formula; space group; functional; volume by the RPA [Å³ per atom]; measured
orthorhombic magnesium silicon nitride; -; the RPA on the volume (on r2SCAN's orbitals); 10.64; -
B20 nickel monosilicide; P213, no. 198; the RPA on the volume (on r2SCAN's orbitals); 11.40; NiSi (Pnma): volume 12.09 Å³/atom (diffraction)
Th3Pd2Ge4; C2/m; the RPA on the volume (on r2SCAN's orbitals); 21.53; -